Computed values

| Crystal | Symmetry | Case | Functional | Remark | Result | lab value |
|---|---|---|---|---|---|---|
| Pd8Tl | I4/mmm | - | optB88-vdW | - | density of states within about 0.2 eV of the Fermi level 1.227 states/eV per atom | - |
| Hf4In2BN (10-10) | P-3m1 | slab thickness = 8.6 Å | DFT (r2SCAN) | - | density of states within about 0.2 eV of the Fermi level 0.541 states/eV per atom | - |
| alpha′-CoFe | - | -2% equibiaxial strain in (111) | hybrid DFT (HSE06) | - | density of states within about 0.2 eV of the Fermi level 0.135 states/eV per atom; spin polarisation near the Fermi level 65.22 %; largest spin moment on one atom 3.317 μB; energy relative to the unstrained cell 12.16 meV/atom; mean in-plane stress, positive in tension -8.774 GPa | unstrained CoFe (Pm-3m): ordered moment = 2.9 μB (for Fe, ordered alloy, neutron diffraction and magnetometer) |
| iridium diboride | Pmmn | - | DFT (PBEsol) | - | density of states within about 0.2 eV of the Fermi level 0.268 states/eV per atom; Drude plasma energy (mean over directions) 5.434 eV; resistivity times mean free path, ρλ (mean over directions) 11.04 10⁻¹⁶ Ω m² | - |
| Zn4SSe2Te | P4/mmm | - | DFT (PBEsol) | - | density of states within about 0.2 eV of the Fermi level 0.283 states/eV per atom | - |
| Y3Te2Se | P-3m1 | - | MS1 | - | density of states within about 0.2 eV of the Fermi level 0.621 states/eV per atom | - |
| Cr2CP2 | R-3m | - | r2SCAN+D3(BJ) | - | density of states within about 0.2 eV of the Fermi level 0.819 states/eV per atom | - |
| CoInSi | P21/m | - | HISS | - | density of states within about 0.2 eV of the Fermi level 0.356 states/eV per atom | - |
| RhAlCu2 | Pmm2 | -3% equibiaxial strain in (001) | DFT (r2SCAN) | - | density of states within about 0.2 eV of the Fermi level 0.378 states/eV per atom; energy relative to the unstrained cell 21.48 meV/atom; mean in-plane stress, positive in tension -9.150 GPa | - |
| VMoS4 | Pm | - | optB88-vdW | - | density of states within about 0.2 eV of the Fermi level 0.558 states/eV per atom | - |
| Ti4MnCo5 (110) | P4/mmm | slab thickness = 6.2 Å | DFT (r2SCAN) | doubtful | density of states within about 0.2 eV of the Fermi level 0.729 states/eV per atom; spin polarisation near the Fermi level -17.65 %; largest spin moment on one atom 3.793 μB | - |
| WAu5 | Cmmm | - | DFT-LDA | - | density of states within about 0.2 eV of the Fermi level 0.835 states/eV per atom | - |
| SrMgPd2 (11-20) | R-3m | slab thickness = 9.0 Å | HSE03 | doubtful | density of states within about 0.2 eV of the Fermi level 0.358 states/eV per atom | - |
| LaCuSb | P-6m2 | with the lattice vectors of LaPtSb | BEEF-vdW | - | density of states within about 0.2 eV of the Fermi level 0.918 states/eV per atom; mean Fermi velocity 2.860 10⁵ m/s; Drude plasma energy (mean over directions) 3.157 eV; Drude plasma energy (in the basal plane) 3.269 eV; Drude plasma energy (along c) 2.921 eV; resistivity times mean free path, ρλ (mean over directions) 16.68 10⁻¹⁶ Ω m² | - |
| Mg4IrCu | I422 | under 7.5 GPa pressure | HISS | - | density of states within about 0.2 eV of the Fermi level 0.119 states/eV per atom | - |
| PtAgCu2 | Pmm2 | - | hybrid DFT (HSE06) | - | density of states within about 0.2 eV of the Fermi level 0.248 states/eV per atom | - |
| Ag7Cu3 (110) | P4mm | slab thickness = 8.0 Å | DFT (r2SCAN) | doubtful | density of states within about 0.2 eV of the Fermi level 0.245 states/eV per atom | - |
| RuCoIr6 | P4/mmm | under 2.5 GPa pressure | DFT (PBEsol) | - | density of states within about 0.2 eV of the Fermi level 1.107 states/eV per atom | - |
| α-WB | I41/amd | - | DFT (PBEsol) | - | density of states within about 0.2 eV of the Fermi level 0.297 states/eV per atom | - |
| Cu3AuZn4 | P4/mmm | - | hybrid DFT (HSE06) | - | density of states within about 0.2 eV of the Fermi level 0.211 states/eV per atom | - |
| PdTaF6 | Fm-3m | at 2 GPa | SCAN | doubtful: the average over energy may be far from the value at the Fermi level itself, and can even change the other way | density of states within about 0.2 eV of the Fermi level 1.012 states/eV per atom | - |
| TaNi2Zn3 | P4/mmm | - | DFT (PBEsol) | - | density of states within about 0.2 eV of the Fermi level 0.493 states/eV per atom | - |
| TaAu6Ni2 | C2/m | with the lattice vectors of TaPt6Ni2 | DFT (r2SCAN) | - | density of states within about 0.2 eV of the Fermi level 0.343 states/eV per atom | - |
| W2CuPt | Pmmm | - | DFT (PBEsol) | - | density of states within about 0.2 eV of the Fermi level 0.537 states/eV per atom; mean Fermi velocity 4.919 10⁵ m/s; shear modulus (Hill average) 89.48 GPa; Young's modulus (Hill average) 243.0 GPa; Drude plasma energy (mean over directions) 5.800 eV; resistivity times mean free path, ρλ (mean over directions) 9.750 10⁻¹⁶ Ω m² | - |
| TiNi2Al | P63/mmc | - | DFT-LDA | - | density of states within about 0.2 eV of the Fermi level 0.728 states/eV per atom | - |
| Zr3Nb3Ir2 | Pmm2 | +2.25% [100]/[001] shear strain | DFT (r2SCAN) | - | density of states within about 0.2 eV of the Fermi level 0.811 states/eV per atom; energy relative to the unstrained cell 1.252 meV/atom; shear stress 0.990 GPa | - |
| TiZrTaSe6 | P3m1 | +1.5% equibiaxial strain in (0001) | LDA (VWN) | - | density of states within about 0.2 eV of the Fermi level 0.420 states/eV per atom | - |
| CaLa2Ga3 | P4/mmm | +2.4% strain applied along the [001] axis | DFT-LDA | - | density of states within about 0.2 eV of the Fermi level 0.813 states/eV per atom | - |
| Sc2TiInO | P4/mmm | - | WC | - | density of states within about 0.2 eV of the Fermi level 0.733 states/eV per atom; spin polarisation near the Fermi level -10.73 %; largest spin moment on one atom 0.246 μB | - |
| In2Sn7 | P-31m | - | vdW-DF-cx | - | density of states within about 0.2 eV of the Fermi level 0.426 states/eV per atom | - |
| L10 iron platinum | P4/mmm | +1% strain applied along the [100] axis | hybrid DFT (HSE06) | - | density of states within about 0.2 eV of the Fermi level 0.420 states/eV per atom; spin polarisation near the Fermi level -50.11 %; largest spin moment on one atom 3.504 μB; energy relative to the unstrained cell 1.077 meV/atom; uniaxial stress, positive in tension 2.118 GPa | FePt (P4/mmm): ordered moment = 2.8 μB (for Fe, by neutron diffraction, on a bulk sample) |
| Zr5In2Cd | I4/mmm | - | DFT (r2SCAN) | - | density of states within about 0.2 eV of the Fermi level 0.793 states/eV per atom | - |